Simulation summary

GeTa2O6 (Cc), gallium at the germanium position (Ga_Ge), Δμ at the growth limit of lowest defect ΔH_f by r2SCAN with HSE06 band edges -> formation energy for E_F in the middle of the band gap 1.56 eV
CuScSi (P63/mmc), under biaxial strain of -0.8% in the (0001) plane by GGA-PBEsol -> minimum optical phonon frequency ω_min at the Γ point (imaginary modes negative) -158.3 cm-1
Mg5TeSe4 (P3m1) by r2SCAN+rVV10 -> distance between the nearest magnesium and selenium atoms 2.57 Å, distance between the nearest magnesium and tellurium atoms 2.71 Å
Ir3RhY2P4 (P-4m2) by r2SCAN meta-GGA -> ε_2^inter(0.5 eV) 39, ε_2^inter(0.75 eV) 24, ε_2^inter(1 eV) 20, ε_2^inter(1.25 eV) 19, ε_2^inter(1.5 eV) 16, ε_2^inter(2 eV) 15
C6H16N2O10Te2V2 (P-1) by r2SCAN+rVV10 -> E_above_hull 161 meV/atom, E_coh per atom 4.43 eV atom⁻¹, ρ 2.82 g cm⁻³, formation energy with SOC -0.835 eV atom⁻¹
Bi2Pb3Se2S4 (R-3m) by r2SCAN+rVV10 -> energy separation between the two highest valence bands 0.26 eV
Pd2Se3 (R-3c), S substituting for Se, 1 in 24 by r2SCAN+SOC (remark: doubtful: it includes the strain energy of another functional's geometry) -> energy of substitution 0.09 eV
hexagonal CsMgCl3 (P63/mmc) by GLLB-SC -> computed min. direct gap 9.434 eV [expt.: band gap 8.5 eV]